GFN1-xTB (tight binding) gives brookite (titania) ((001)-plane biaxial strain: -0.75%) an average volume per atom of 9.5 Å³ per atom. In the lab, unstrained TiO2 (Pbca) shows a volume of 10.72 Å³/atom (diffraction).
r2SCAN gives the (011) surface of MnFeAl12 [Amm2] (ending in 2 Al over 2 Al, Al and Fe) an electron work function of 4.21 eV.
r2SCAN predicts that Hf2Pt9Al [P4/mmm] has an average Bader charge of Hf of 2.00 e, an average Bader charge of Pt of -0.68 e and an average Bader charge of Al of 2.09 e.
r2SCAN gives CCdTS (Cu2CdSnS4) [Pmn2_1] a 3d-projected electron count per Cu site in the occupied bands of 9.8, a DOS-weighted average of E − E_VBM over occupied Cu 3d states of -1.77 eV, a 4d-projected electron count per Cd site in the occupied bands of 10, a DOS-weighted average of E − E_VBM over occupied Cd 4d states of -8.98 eV, a 5s-projected electron count per Sn site in the occupied bands of 1.2 and a DOS-weighted average of E − E_VBM over occupied Sn 5s states of -9.19 eV.
r2SCAN predicts that Hf5Ge3 [P6_3/mcm] ((0001)-plane biaxial strain: -1.5%) has an average DOS within approximately ±0.4 eV of the Fermi level of 0.467 states/eV per atom, a strain energy Es of 10.30 meV/atom and a mean biaxial stress (tension positive) of -5.801 GPa.
r2SCAN predicts that Ru2GaP [P4/mmm] has a Ru-site Vzz of 1.29 ×10²¹ V/m², a quadrupole asymmetry parameter for ruthenium of 0.00, a size of the Ru NMR quadrupolar coupling CQ of 14.3 MHz, a highest NQR transition frequency for Ru of 4.30 MHz, a Ga-site Vzz of 0.80 ×10²¹ V/m² and a quadrupole asymmetry parameter for gallium of 0.00.
r²SCAN+rVV10 gives Cs2ZrBr5Cl [I4mm] a DOS-weighted average of E − E_VBM over occupied Cl 3p states of -2.02 eV.
PBEsol+DMFT gives FeCoPd5 [R3m] a largest persistent d-electron local moment in the paramagnet of 2.892 μB and a largest instantaneous d-shell magnetic moment of 3.027 μB.
r2SCAN predicts that Fe8Sn [I4/mmm] has a density of states at the Fermi energy including spin-orbit interaction of 0.68 per eV per atom.
HSE06 gives Li2SrThCl8 [P2/m] a calculated E_gap of 5.53 eV.
r2SCAN predicts that Ti2Pd3NiGe3 [Amm2] (-1.5% biaxial strain in the (001) plane) has a longest Ge bond length in the first coordination shell of 2.805 Å and an εzz (z normal to the (001) plane) of 1.495 %.
AMSET without the carriers' screening of phonons (r²SCAN's bands fitted to HSE06's, with spin-orbit coupling) predicts that ordered SnSe0.5S0.5 [P2_1/c] (temperature: 600, bands: hse06, carriers: holes, doping: 19) has a Fröhlich scattering fraction for holes in the impurity-free crystal at 600 K of 88 %, a Fröhlich scattering rate for holes in the pristine material at 600 K of 110.1 per ps and an AMSET-predicted Seebeck coefficient α at nh = 10¹⁹ cm⁻³ and T = 600 K of 390 uV/K.
r²SCAN+rVV10 gives a film of MoB(001) on CaO(100), lattice match 2 a shortest interfacial contact distance of 2.08 Å and an interface dipole of 1.78 eV.
PBEsol gives SrCaYAgSe4 [P2/m] ((001)-plane biaxial strain: +1.6%) (remark: doubtful) a mean electronic dielectric constant ε∞ of 7.247 and an isotropically averaged refractive index n(λ → ∞) of 2.692.
r²SCAN+rVV10 with HSE06 band edges gives a missing arsenic atom in Ba3Al3As5 [R-3c] (18e Wyckoff site, (x, y, z) = (0.63, 0, 0.25)) (remark: further charges may be stable) a ZPL energy for hole capture by the 0 charge state of 1.37 eV, a reorganisation energy λ for hole capture by a centre of charge 0 of 0.44 eV, a ⟨ħω⟩ (h⁺ capture, initial q = 0) of 24 meV, a lower bound on the electron–phonon coupling strength (Huang–Rhys S) for hole capture at defect charge 0 of 18.3, a classical barrier for nonradiative hole capture in charge state 0 of 0.48 eV and a peak photon energy emitted if hole capture by the 0 charge state is radiative of 0.92 eV.
r²SCAN+rVV10 with HSE06 band edges predicts that TaS3(10-2)/Al5C3N(0001) (remark: this method failed a lab check: a barrier's change between two metals on one substrate) has an Ec − EF at the interface of 1.65 eV and an EF − Ev at the interface of 0.65 eV.
r2SCAN predicts that Sr5O3 [Pmmn] has an average volume per atom of 25.9 Å³ per atom.
r²SCAN + SOC predicts that ordered HgSe0.5S0.5 [I-42d] (remark: The undoped crystal's own electrons and holes change the coefficient by 10 μV/K or more up to 10¹⁹ per cm³ at 300 K, up to 10²⁰ at 600 K and up to 10²⁰ at 900 K, and the second set's often at heavier doping and lower temperature too. Those values, of which some even have their sign reversed, hang on the gap, and on giving electrons and holes the same relaxation time. r2SCAN can close a real gap. HSE06 gives these bands a gap of 0.01 eV) has a relaxation-time-normalized electrical conductivity of the undoped crystal at 300 K of 0.89 ×10¹⁸ per Ω m s, a relaxation-time-normalized electrical conductivity of the undoped crystal at 600 K of 2.3 ×10¹⁸ per Ω m s and a relaxation-time-normalized electrical conductivity of the undoped crystal at 900 K of 4.1 ×10¹⁸ per Ω m s.
r²SCAN+rVV10 gives Cu(001) on GaN(10−10) (wurtzite structure) an interfacial spacing d of 1.96 Å.
PBEsol predicts that BeInAlSeS3 [P1] has a bulk elastic modulus of 50 GPa.
r2SCAN predicts that BaNdZn3GaO7 [P6_3mc] (remark: 4f levels left out) has a hull distance of 5 meV/atom and a mass per unit volume of 5.84 g cm⁻³.
r2SCAN gives BaMgTiSe4 [P4/nbm] an electron effective mass m* of 1.68 m₀.
PBEsol predicts that Ta4ZrNbC2N4 [Cm] has an E_form of -1.00 eV atom⁻¹.
r2SCAN predicts that Sr2CaBN3 [P4/mmm] has an electron effective mass m* of 0.32 m₀.